Task: estimate the HSE06+D3 result for tetragonal GaTlSe2 (I4/mcm, #140).
Answer: volume 24.8 Å³/atom
Experiment gives it a volume of 26.01 Å³/atom (diffraction).

Task: estimate the HSE06 result for rhombohedral InDyS3 (R32, #155) (remark: 4f levels left out).
Answer: calculated least direct gap 2.29 eV

Q: What does PBEsol give for cubic K3CsCl4 (Pm-3m, #221)?
A: The volume is 33.9 Å³/atom.

Q: What does r²SCAN+U give for monoclinic Cr2NiO4 (P2/m, #10)?
A: The density is 5.34 g/cm³ and the energy above competing phases is 108 meV/atom.
In the lab, Cr2NiO4 (spinel, Fd-3m) shows a density of 5.27 g/cm³.

Q: What does PBEsol give for GaAs (sheared by +1.5% between the [110] and [001] axes)?
A: The lowest optical phonon at the zone centre (negative if imaginary) is 265.6 cm⁻¹, the mean lattice thermal conductivity at 300 K is 36.01 W/(m K) and the mean lattice thermal conductivity at 300 K with a single isotope of each element is 36.74 W/(m K).
In the lab, unstrained GaAs (F-43m) shows a thermal conductivity of 0.46 W/(cm K) (high resistivity).

Task: estimate the r²SCAN+rVV10 result for monoclinic Sr2P2Se6 (P2_1/c, #14).
Answer: energy of formation -1.14 eV/atom

Task: estimate the r2SCAN result for monoclinic Be2PtPd (P2_1, #4).
Answer: density 11.38 g/cm³, energy above competing phases 121 meV/atom, cohesive energy 4.92 eV/atom and states at Fermi level 0.31 per eV per atom

Q: What does r2SCAN give for NaCoSe (Pmma)?
A: The density is 4.84 g/cm³, the energy above competing phases is 219 meV/atom, the cohesive energy is 3.31 eV/atom and the states at Fermi level is 0.16 per eV per atom.

Task: estimate the r²SCAN+rVV10 result for MgMnI4 (R-3m).
Answer: net moment 0.00 μB/atom

Task: estimate the r²SCAN+rVV10 result for K5Sb3 (Cmcm).
Answer: density 2.95 g/cm³ and cohesive energy 2.17 eV/atom

Q: What does PBEsol give for rhombohedral CaCN2 (R-3m, #166) (under biaxial strain of +1.6% in the (0001) plane)?
A: The elastic constant C13 is 51.30 GPa, the elastic constant C33 is 194.3 GPa, the elastic constant C44 is 7.19 GPa, the energy relative to the unstrained cell is 2.223 meV/atom, the mean in-plane stress, positive in tension is 1.688 GPa and the Poisson's ratio (Hill average) is 0.369.

Task: estimate the r2SCAN result for monoclinic Co2Cs8S5Br3 (Cm, #8).
Answer: volume 39.1 Å³/atom

Task: estimate the HSE06 result for K3TaF8 (P63mc) (remark: without LO-TO splitting).
Answer: top optical phonon 640 cm-1

Q: What does r2SCAN give for NiRhZnGa (I-4m2)?
A: The shear modulus is 64 GPa and the Young's modulus is 173 GPa.

Q: What does PET-OMAD-S+D3(BJ) (machine-learned potential) give for a nanosheet of monoclinic BiScSb2Te6 (Pm, #6) (2 ML)?
A: The cleavage energy is 0.74 J/m2.

Task: estimate the r2SCAN result for cubic FeBa2IO6 (Fm-3m, #225).
Answer: hole mass in the heaviest direction 0.32 mₑ, holes' distance to the next band at their edge 1.82 eV, electrons' least distance to the next band, among the states near their edge 0.02 eV and holes' least distance to the next band, among the states near their edge 1.54 eV

Q: What does r2SCAN give for NaRhAs (I4/mmm)?
A: The energy of formation is -0.53 eV/atom.

Q: What does PBEsol give for GaP (at 8 gigapascals)?
A: The volume is 18.5 Å³/atom.
As measured, GaP (F-43m) at ambient pressure has a volume of 20.24 Å³/atom (diffraction).

Q: What does the study of doping limits (r²SCAN+rVV10, against HSE06's band edges) give for orthorhombic ZrP2S7 (Fddd, #70)?
A: The n-type doping limit below the conduction-band bottom is -0.25 eV and the p-type doping limit above the valence-band top is -0.33 eV.

Task: estimate the r2SCAN result for hexagonal ZnTc3Hf3Ge2 (P-62m, #189).
Answer: net moment 0.00 μB/atom

Q: What does r2SCAN give for monoclinic ZrYSCl2 (C2/m, #12)?
A: The energy of formation is -1.97 eV/atom.

Q: What does PET-OMAD-S (machine-learned potential) give for tetragonal Ru2CaGe2 (I4/mmm, #139)?
A: The volume is 17.7 Å³/atom.

Task: estimate the a learned potential, quasi-harmonic to first order, on a structure that the potential relaxed and DFT didn't result for cubic Rh6Mg4ScP6 (Im-3m, #229).
Answer: thermal expansion along c at 300 K by a learned potential 9.1 10⁻⁶/K

Q: What does WC give for rock-salt ZrN (Fm-3m)?
A: The density of states within about 0.2 eV of the Fermi level is 0.322 states/eV per atom and the mean Fermi velocity is 10.53 10⁵ m/s.